composition & method & volume of the conventional unit cell [Å³] \\
\hline
H4C3N (P21/c, 32 atoms per cell, 294 K, diffraction) & experiment & 306 \\
V4Cu3AgO12 (Im-3, 40 atoms per cell, 300 K, diffraction) & experiment & 386 \\
AmSb (Fm-3m, 8 atoms per cell, diffraction) & experiment & 243 \\
UH8S2O12 (Pnma, Z = 4, diffraction) & experiment & 923 \\
KErP4O12 (C2221, 144 atoms per cell, diffraction) & experiment & 2100 \\
PuIO (P4/nmm, 6 atoms per cell, diffraction) & experiment & 150 \\
EuCuAs (hexagonal Ni2In-type, P63/mmc, Z = 2, 20 K, powder neutron diffraction) & experiment & 128 \\
NaUO3 (Pnma, Z = 4, diffraction) & experiment & 283 \\
KHg2 (Imma, Z = 4, diffraction) & experiment & 367 \\
Lu2Co17 (Th2Ni17 type, P63/mmc, 38 atoms per cell) & experiment & 483 \\
Cs3Ru2Cl9 (P63/mmc, Z = 2, diffraction) & experiment & 793 \\
CsC (Pnma, 16 atoms per cell) & experiment & 495 \\
Ag3SbS3 (R3c, hexagonal axes, Z = 6, diffraction) & experiment & 919 \\
NaBPt3 (P6/mmm, Z = 2, diffraction) & experiment & 147 \\
NaCu4Sb2 (CaCu4P2 type, R-3m, hexagonal axes, 21 atoms per cell) & experiment & 400 \\
Y3Fe5O12 (Ia-3d, Z = 8) & experiment & 1900 \\